DFT results

compound & symmetry & system & functional & result & experiment \\
\hline
Mn2MoAl & Fm-3m, No. 225 & double counting: fixed, kelvin: 600 & PBEsol+DMFT at 600 K with a fixed double counting, paramagnetic & charge gap of the paramagnetic DMFT solution 0.0 eV; DMFT mass enhancement 1/Z 1.7; γ_DMFT per f.u. 22.1 mJ/(mol K²); largest long-lived local moment along one axis in paramagnetic DMFT 0.7 μ_B; largest single-axis instantaneous local moment from dynamical mean-field theory 2.07 μ_B & - \\
strontium niobium oxynitride & Ima2, No. 46 & - & HSE06 & calculated E_gap 1.38 eV & SrNbO2N (perovskite, I4/mcm): band gap 1.8 eV (powder, UV-vis diffuse reflectance spectroscopy) \\
RbLiO & P6_3/mmc, No. 194 & - & LDA & density 4.217 g/cm^3; average nearest-neighbor distance ⟨dNN⟩ 2.275 Å; length of lattice vector a 3.404 Å; c-axis length 8.509 Å; average of the 12 shortest interatomic distances from the Rb site 2.896 Å & - \\
Hf2TiGeO8 & I-4, No. 82 & - & a fit to the RPA's screening (on r²SCAN's bands) & inverse screening length 1.51 Å⁻¹ & - \\